According to HSE06 hybrid DFT, Ho2O2Se (space group P-3m1) (remark: 4f levels left out) has a calculated min. direct gap of 3.25 eV.
According to HSE06 hybrid DFT, Na4NpO5 (space group I4/m) has a calculated min. direct gap of 4.18 eV and a calculated electronic band gap E_g with SOC included of 3.73 eV.
According to HSE06 hybrid DFT, Ba2AcRhO6 (space group C2/m) has a calculated min. direct gap of 0.97 eV.
At the r²SCAN+U+rVV10 level, NiCo2O6 (space group Cmce) shows a calculated min. direct gap of 1.46 eV.
According to G0W0 from r²SCAN, plus r²SCAN's shift by spin-orbit coupling, ThOS (space group P4/nmm) (based on the r2SCAN crystal structure) has a calculated min. direct gap of 2.51 eV. Experimentally, it has a band gap of 2.22 eV (single crystal, single-crystal optical absorption).
According to r2SCAN meta-GGA, Na8ZrP4 (space group Fd-3m) has a calculated min. direct gap of 1.97 eV.
At the HSE06 hybrid DFT level, LaRhSe3 (space group Pnma) shows a calculated min. direct gap of 0.71 eV and a calculated electronic band gap E_g with SOC included of 0.65 eV.
At the r2SCAN meta-GGA level, Pb3MgS4 (space group P4/mmm) shows a calculated min. direct gap of 0.64 eV.
According to HSE06 hybrid DFT, Rb8OBr3Cl3 (space group R-3m) has a calculated min. direct gap of 2.84 eV and a calculated electronic band gap E_g with SOC included of 2.84 eV.
At the B3LYP level, spinel-type K2Zn(CN)4 shows a calculated min. direct gap of 8.28 eV.
According to HSE06 hybrid DFT, Mg2GaSbO6 (space group R3) has a calculated min. direct gap of 5.34 eV, a theoretical density of 5.31 g/cm³ and a formation energy with respect to competing phases of -1 meV/atom.
At the GW (G0W0 from r²SCAN) level, Cd2Sn2AsP3 (space group C2) shows a calculated min. direct gap of 0.93 eV, a quasiparticle weight at the valence band maximum of 0.75, a CBM quasiparticle weight Z of 0.76, a calculated electronic band gap E_g with SOC included of 0.91 eV and a calculated smallest same-k valence-to-conduction gap with SOC of 0.91 eV.
According to r2SCAN meta-GGA, K2CdZrO4 (space group P2/m) has a calculated min. direct gap of 3.54 eV.
According to HSE06 hybrid DFT, Tl2ThAs2O6 (space group C2/m) has a calculated min. direct gap of 3.62 eV, a calculated electronic band gap E_g with SOC included of 3.27 eV and a calculated smallest same-k valence-to-conduction gap with SOC of 3.45 eV.
According to HSE06 hybrid DFT, Tl2HgPaI6 (space group R3) has a calculated min. direct gap of 3.15 eV.
At the HSE06 hybrid DFT level, B17C5 (space group P1) shows a calculated min. direct gap of 4.17 eV.
At the r²SCANh level, tetragonal Ru2Ge3 shows a calculated min. direct gap of 0.85 eV, a theoretical density of 9.25 g/cm³ and a formation energy with respect to competing phases of 7 meV/atom. Measurements on it find a band gap of 0.34 eV (high-temperature, thermal gap). Measurements on Ru2Ge3 (orthorhombic Ru2Ge3 type, Pbcn) find a density of 9.23 g/cm³ (X-ray density).
At the HSE06 hybrid DFT level, SrCuZnGaSe2S2 (space group P3_1) shows a calculated min. direct gap of 2.50 eV.
At the HSE06 hybrid DFT level, KMnCmWO6 (space group P21) shows a calculated min. direct gap of 3.39 eV and a calculated electronic band gap E_g with SOC included of 3.02 eV.
At the G0W0 from r²SCAN, plus r²SCAN's shift by spin-orbit coupling level, Li2In2SiSe6 (space group Cc) (on the r2SCAN+rVV10 structure) shows a calculated min. direct gap of 2.97 eV. In the lab, it shows a band gap of 2.54 eV (powder).
At the HSE06 hybrid DFT level, K2ZnSi2O6 (space group C222_1) shows a calculated min. direct gap of 5.91 eV.
At the HSE06 hybrid DFT level, Sr2Cu3O4I2 (space group I4/mmm) shows a calculated min. direct gap of 2.53 eV.
According to r²SCAN+rVV10, C10H4Cl2N4S4 (space group P2_1/c) has a calculated min. direct gap of 1.50 eV.
According to HSE06 hybrid DFT, Magnéli phase V5O9 (space group P-1) has a calculated min. direct gap of 1.57 eV, a theoretical density of 4.67 g/cm³ and a formation energy with respect to competing phases of 12 meV/atom. In the lab, it shows a band gap of 0.2 eV.
According to HSE06 hybrid DFT, InGa4S7 (space group Pmn21) has a calculated min. direct gap of 1.33 eV.
According to HSE06 hybrid DFT, CeFe2Br8 (space group C2/m) has a calculated min. direct gap of 0.54 eV.
According to HSE06 hybrid DFT, Gd2Si3O9 (space group P6_3/mcm) has a calculated min. direct gap of 6.47 eV.
According to r2SCAN meta-GGA, Pb2Pm2O7 (space group Fd-3m) (remark: 4f levels left out) has a calculated min. direct gap of 1.46 eV, a calculated electronic band gap E_g with SOC included of 1.42 eV and a calculated smallest same-k valence-to-conduction gap with SOC of 1.42 eV.
According to HSE06 hybrid DFT, Y2MnCrO6 (space group P2_1/c) has a calculated min. direct gap of 2.73 eV.
According to HSE06 hybrid DFT, CaV2O6 (space group C2/m) has a calculated min. direct gap of 4.17 eV.
According to r²SCAN+U, Tutton salt Cs2Co(SO4)2·6H2O has a calculated min. direct gap of 4.03 eV.
At the HSE06 hybrid DFT level, K2MnU3O11 (space group R-3c) shows a calculated min. direct gap of 3.11 eV and a calculated electronic band gap E_g with SOC included of 2.75 eV.